composition	unit cell volume (experimental) [Å³]
CeRh6Ge4 (hexagonal, P-6m2, 11 atoms per cell, 4 K, neutron powder diffraction)	170